Crystal  Space group  Functional  Remark  Result  measured
cesium scandium molybdate  P$\bar{3}$m1  GW (G0W0@r2SCAN)  -  calculated smallest direct gap 6.42 eV; QP weight at the VBM 0.75; QP weight at the CBM 0.79; calculated E$_g$ (with SOC) 6.40 eV; calculated min. direct gap (incl. SOC) 6.41 eV  -
Rb5AgBi2  R-3m  hybrid DFT (HSE06)  -  calculated smallest direct gap 0.98 eV; calculated E$_g$ (with SOC) 0.35 eV; calculated min. direct gap (incl. SOC) 0.55 eV  -
HfSiO4  I41/amd  hybrid DFT (HSE06)  -  calculated smallest direct gap 7.66 eV  -
NH4La(C2O4)2  P21/c  r2SCAN+rVV10  -  calculated smallest direct gap 3.59 eV  -
Ra$_3$VO$_5$  I4/mcm  hybrid DFT (HSE06)  -  calculated smallest direct gap 2.64 eV; calculated E$_g$ (with SOC) 2.58 eV  -
NaBaGaS$_3$  Pnma  hybrid DFT (HSE06)  -  calculated smallest direct gap 3.56 eV; calculated E$_g$ (with SOC) 3.55 eV  -
galena (lead sulfide)  -  HSEsol  -  calculated smallest direct gap 0.60 eV; calculated E$_g$ (with SOC) 0.10 eV; density 7.76 g cm⁻³; energy relative to competing phases -306 meV per atom  smallest direct gap 0.41 eV (rocksalt, 300 K, direct), band gap 0.42 eV (NaCl type), density 7500 kg/m³ (cubic, 299 K)
Tm$_5$As$_2$O$_{10}$Cl  C2/m  hybrid DFT (HSE06)  4f levels left out  calculated smallest direct gap 4.26 eV  -
CuAlGeTe4  I-4  DFT (r2SCAN)  -  calculated smallest direct gap 0.84 eV  -
barium zinc oxysulfide  Cmcm  GW (G0W0@r2SCAN)  -  calculated smallest direct gap 4.19 eV; QP weight at the VBM 0.78; QP weight at the CBM 0.83; calculated E$_g$ (with SOC) 3.98 eV; calculated min. direct gap (incl. SOC) 4.19 eV  band gap 3.9 eV (powder, diffuse reflectance)
MgIn$_{10}$Se$_{10}$S$_6$  Cm  DFT (r2SCAN)  -  calculated smallest direct gap 0.53 eV  -
K$_3$La$_2$NdTe$_6$  C2/m  r2SCAN+rVV10  4f levels left out  calculated smallest direct gap 2.16 eV; calculated E$_g$ (with SOC) 1.53 eV; calculated min. direct gap (incl. SOC) 2.04 eV  -
C$_{20}$H$_{15}$NO  P$\bar{1}$  hybrid DFT (HSE06)  -  calculated smallest direct gap 2.82 eV; calculated E$_g$ (with SOC) 2.82 eV  -
RbPbMnBr$_5$  C2/c  r2SCAN+U+rVV10  -  calculated smallest direct gap 3.61 eV; calculated E$_g$ (with SOC) 2.90 eV  -
SbS$_2$F$_6$  P$\bar{1}$  hybrid DFT (HSE06)  -  calculated smallest direct gap 3.26 eV  -
oldhamite (calcium sulfide)  -  r2SCAN+rVV10  -  calculated smallest direct gap 3.58 eV  smallest direct gap 5.34 eV (NaCl structure, 2 K, at X)